Mg2 Sc1 Sn1 in P4/mmm, at 4 GPa / BEEF-vdW / V/N 20.7 Å^3/atom
In1 Sc1 Se3 in Cmc2₁ / r2SCAN+rVV10 / V/N 25.5 Å^3/atom
La1 O1 S1 in Cmce / MACE-MPA-0 (machine-learned potential) / V/N 19.6 Å^3/atom [measured: volume = 19.43 Å³/atom (diffraction)]
C1 Si1 W4 in P4/mcc / r²SCAN / V/N 13.2 Å^3/atom